Within r2SCAN, NaCaSiO3(OH) (P21) is found to have a mean phonon frequency (Na) of 182 cm-1, a mean phonon frequency (Ca) of 228 cm-1, a mean phonon frequency (H) of 1584 cm-1, a mean phonon frequency (Si) of 580 cm-1 and a mean phonon frequency (O) of 462 cm-1.
Na₂S₄O₆·2H₂O (C2) was studied in r2SCAN, where its shear modulus equals 10 GPa and its Young's modulus equals 25 GPa.
Within r2SCAN, Al5SiAs4 (I-4) is found to have a bulk modulus of 72 GPa.
The (100) surface of RbCl2 (I4/mmm) (4.5 Å film) was studied in TASK, where its calculated smallest direct gap equals 3.235 eV.
Within r2SCAN+U shifted to the HSE06 gap, Hg₂NiTeO₆ (R3̄) is found to have a refractive index at long wavelengths of 2.23, an electronic permittivity of 4.95, a refractive index at 589 nm of 2.33, a birefringence at long wavelengths of 0.098, a birefringence at 589 nm of 0.117 and an onset of direct absorption at 1 per μm of 2.92 eV.
B2 DyAl was studied in r2SCAN, where its permittivity at 633 nm (ε1) equals -1.0 and its permittivity at 633 nm (ε2) equals 34.
Within r2SCAN with HSE06 band edges, an oxygen substitutional on nitrogen (O_N) in ScGa₃N₄ (Cm) (2a position with (x, y, z) = (0.56, 0, 0.24)) (remark: further charges may be stable) is found to have a transition level above valence band (+1/0) of 3.36 eV and a transition level below conduction band (+1/0) of 0.02 eV.
Within r2SCAN+rVV10, Li2Cd3Br8 (C2/m) is found to have a field gradient Vzz (Li) of 0.059 ×10²¹ V/m², a field gradient's asymmetry (Li) of 0.12, a quadrupole coupling size (Li) of 0.057 MHz and a highest NQR line (Li) of 0.029 MHz.
the IrSi/CdS(101̄0) interface was studied in r2SCAN, where its interface energy equals 1.67 J/m².
MgP (P4₂/mnm) was studied in r2SCAN, where its strongest infrared line equals 324 cm-1, its strongest infrared line's intensity equals 405 km/mol, its total infrared intensity equals 720 km/mol and its highest polar longitudinal frequency equals 380 cm-1.
Within r2SCAN, BeZnSi₂As₄ (I4̄) is found to have a shear modulus of 56 GPa and a Young's modulus of 135 GPa.
Within r2SCAN+rVV10, La₄YSb₅ (I4/m) is found to have a states at the Fermi level per eV per atom of its element (La 5d) of 0.083, a states at the Fermi level per eV per atom of its element (La 4f) of 0.021, a states at the Fermi level per eV per atom of its element (Y 4d) of 0.065, a states at the Fermi level per eV per atom of its element (Sb 5s) of 0.00 and a states at the Fermi level per eV per atom of its element (Sb 5p) of 0.070.
Within r2SCAN, Ta₂NiGe (P1̄) is found to have an elastic constant (C44) of 104 GPa, an elastic constant (C55) of 90.3 GPa, an elastic constant (C66) of 46.3 GPa, an elastic constant (C14) of -4.3 GPa, an elastic constant (C15) of 4.0 GPa and an elastic constant (C16) of -3.9 GPa.
Ca2Pt5Au5 (Pmmm) was studied in r2SCAN, where its mean interband ε2 from 800 to 2500 nm equals 33.
Within SCAN+rVV10, ZrAuGa (F4̄3m) is found to have a hole mass (harmonic mean over directions) of 0.818 m_e.
Within r2SCAN shifted to the HSE06 gap, Na₂ZnPtO₄ (P2/m) is found to have an onset of direct absorption at 1 per μm of 3.33 eV, a calculated onset above band gap of 0.72 eV, an onset of direct absorption at 10 per μm of 4.48 eV, a direct absorption at 589 nm of 0.00 per μm and an efficiency of an ideal solar cell 0.5 μm thick by direct absorption of 1.4 %.
YScIr (Pnma) was studied in r2SCAN, where its states at Fermi level with spin-orbit coupling equals 0.69 per eV per atom and its cohesive energy with spin-orbit coupling equals 5.67 eV/atom.
Within HSE06 + spin-orbit coupling, holes in Ga2S3 (I41md) is found to have a Seebeck coefficient at 600 K (doping 1e+18 per cm³) of 688 μV/K, a Seebeck coefficient at 600 K (doping 1e+19 per cm³) of 490 μV/K, a Seebeck coefficient at 600 K (doping 1e+20 per cm³) of 296 μV/K and a Seebeck coefficient at 600 K (doping 1e+21 per cm³) of 123 μV/K.
Within r2SCAN, Na₂NpTaN₄ (P2/m) is found to have a field gradient Vzz (Ta) of -30.2 ×10²¹ V/m², a field gradient's asymmetry (Ta) of 0.61, a quadrupole coupling size (Ta) of 2315 MHz and a highest NQR line (Ta) of 477 MHz.
MgNi₂Zn (P4/mmm) was studied in r2SCAN, where its calculated band gap equals 0.00 eV.
Cl on O's site in PdSeO4 (C2/c) (site 8f at 0.02 0.23 0.08) was studied in r2SCAN with HSE06 band edges, where its transition level above valence band (+1/0) equals 0.78 eV, its transition level below conduction band (+1/0) equals 2.53 eV, its transition level above valence band (0/-1) equals 1.60 eV and its transition level below conduction band (0/-1) equals 1.71 eV.
Pt₂RhGe (Fmmm) was studied in r2SCAN, where its resistivity times mean free path along worst axis equals 17.9 ×10⁻¹⁶ Ω m².
Within SevenNet-l3i5 (machine-learned potential), moncheite (PtTe₂) is found to have a lowest optical phonon at the zone centre (negative if imaginary) of 91.11 cm⁻¹.
RbBiMnF₆ (P312) was studied in r2SCAN+U, where its electron mass (in the ab plane) equals 1.1 m_e and its electron mass (along c) equals 1.2 m_e.
PtGe₄ (P3₁21) was studied in PBEsol, where its formation energy equals -0.18 eV/atom.
CuTeSe₄ (P2/c) was studied in HSE06, where its calculated band gap equals 0.00 eV.
Mg₃TiRh₄ (P4/mmm) was studied in r2SCAN, where its lowest optical phonon at the zone centre (negative if imaginary) equals 126.5 cm⁻¹.
Within PBEsol, LiO (P-62m) (remark: without LO-TO splitting) is found to have a highest zone-center phonon of 899 cm-1. As measured, LiO (P63/mmc) has a highest zone-centre phonon of 790 cm⁻¹ (powder, Raman).
A missing silicon atom (v_Si) in Ba₂Si₅N₈ (Pmn2₁) (2a position with (x, y, z) = (0, 0.6, 0.47)) was studied in r2SCAN with HSE06 band edges (remark: further charges may be stable), where its emission width at 300 K (electron capture at charge -1) equals 0.77 eV.
Within r2SCAN+rVV10, 2L-GeAs₂ is found to have a work of separation of 0.325 J/m², a shear stiffness of 20.5 GPa/nm and a gap between the layers' outermost nuclei of 1.348 Å.
Within r2SCAN+U+rVV10, NaTl₃Mn₂Cl₈ (P3̄m1) is found to have an electron density of states mass of 3.2 m_e, an effective density of conduction states at 300 K of 1.4e+20 per cm³, a distance to the next conduction band of its spin of 0.03 eV, a hole mass of 3.8 m_e, a hole density of states mass of 7.6 m_e and an effective density of valence states at 300 K of 5.2e+20 per cm³.
Within r2SCAN, Ca₄In₂Sn₅ (P2/m) is found to have a resistivity times mean free path along worst axis of 37.3 ×10⁻¹⁶ Ω m².